{"compound": "MnRhIr", "space_group": "P4mm", "system": "double counting: fixed, kelvin: 600", "method": "PBEsol+DMFT at 600 K with a fixed double counting, paramagnetic", "gap in the paramagnetic DMFT spectral function [eV]": 0.0, "maximum persistent local magnetic moment along one axis in the paramagnetic state (DMFT) [Bohr magnetons]": 3.2, "maximum instantaneous local moment along a single axis (DMFT) [Bohr magnetons]": 3.48}
{"compound": "TiPt2Al", "space_group": "P4mm", "method": "DFT-r2SCAN", "lowest zone-center optical phonon frequency (negative if imaginary) [cm⁻¹]": 81.13}
{"compound": "Ga2HfSe4", "space_group": "P-3m1", "system": "temperature: 300", "method": "r²SCAN+D4", "four-phonon scattering rate of heat-carrying phonons normalized to their total rate at 300 K (Boltzmann equation, r2SCAN functional) [%]": 8, "phonon MFP at 50% of cumulative κL at 300 K from the Boltzmann transport equation with r2SCAN [nm]": 67.2}
{"compound": "Fe2NiB3", "space_group": "Cmcm", "method": "DFT-PBE", "maximum atom-resolved spin moment [Bohr magnetons]": 0.748}
{"compound": "CsZnPS₄", "space_group": "P2₁, #4", "method": "r²SCAN+rVV10", "volume per atom [Å^3/atom]": 25.8}
{"compound": "rutile-type palladium(II) fluoride", "method": "DFT-PBEsol", "lowest zone-center optical phonon frequency (negative if imaginary) [cm⁻¹]": -42.19}
{"compound": "boron thiophosphate", "space_group": "I222, #23", "method": "DFT-HSE06", "calculated bandgap [eV]": 2.96, "lab value": "BPS4 (alloy, Ibam): band gap 3.3 eV (UV-vis-NIR spectroscopy)"}
{"compound": "EuNbB₄", "space_group": "P6/mmm, #191", "method": "DFT-r2SCAN", "bulk elastic modulus [GPa]": 197}
{"compound": "Ir₃Sb₂Te₄", "space_group": "P2₁/c, #14", "method": "r²SCAN+rVV10", "volumetric mass density [g/cm3]": 10.89, "decomposition energy ΔEd (compound minus competing phases) [meV atom⁻¹]": 56, "atomization energy per atom [eV/atom]": 4.65, "density of states at the Fermi level [per eV per atom]": 0.46}
{"compound": "BaTaO3", "space_group": "Pm-3m", "method": "DFT-r2SCAN", "average interband ε2 from 800 to 2500 nm": 0.2, "volume-normalized absorption cross-section of a small spherical particle in water, averaged over λ = 700–1350 nm [μm² per μm³]": 48.8, "volume-normalized absorption cross-section of a small spherical particle in water, averaged over λ = 400–700 nm [μm² per μm³]": 17.2}
{"compound": "Ba₂PbO₃", "space_group": "P2, #3", "method": "r²SCAN with spin-orbit coupling", "electronic band gap Eg at the r²SCAN+SOC level [eV]": 2.11}
{"compound": "rock-salt PbSe", "space_group": "Fm-3m", "method": "GFN1-xTB (tight binding)", "volume per atom [Å^3/atom]": 26.0, "lab value": "volume 28.71 Å³/atom (diffraction)"}
{"compound": "LaBiI₂F", "space_group": "P-3m1, #164", "method": "DFT-r2SCAN", "formation energy from the elements [eV/atom]": -2.16}
{"compound": "Mg2ZnO3", "space_group": "P21/m", "method": "DFT-PBEsol", "bulk elastic modulus [GPa]": 166}
{"compound": "rock-salt SrS", "space_group": "Fm-3m", "system": "-1.5% biaxial strain in the (001) plane", "method": "DFT-PBEsol", "directionally averaged hole effective mass (harmonic mean) [m0]": 0.492, "G_Hill [GPa]": 36.35, "VRH Young's modulus [GPa]": 90.57, "E(ε) − E(0) [meV atom⁻¹]": 5.495, "half-trace of the in-plane stress tensor (compression negative) [GPa]": -2.255}
{"compound": "AlGaHfMoO8", "space_group": "Cm", "system": "+2.4% biaxial strain in the (010) plane", "method": "DFT-r2SCAN", "unit cell dimension a [angstrom]": 12.77, "cell parameter along the b axis [angstrom]": 3.749, "unit cell dimension c [angstrom]": 6.648, "volumetric mass density [g/cm3]": 5.462, "average nearest-neighbor distance ⟨dNN⟩ [angstrom]": 1.858, "shortest Mo–neighbor distance in the first coordination shell [angstrom]": 1.764}